Computed values

We ran vdW-DF3-opt2 on wolframite-type ferrous tungstate and found that its local spin moment on Fe is 3.26 Bohr magnetons. As measured, it has an ordered moment of 4.75 μB (for Fe, at 30 K, by neutron diffraction, on a powder).
We ran rVV10 on iron monoaluminide (FeAl) in #221 and found that its local spin moment on Fe is 0.70 Bohr magnetons. Experiment gives it an ordered moment of 0 μB (for Fe).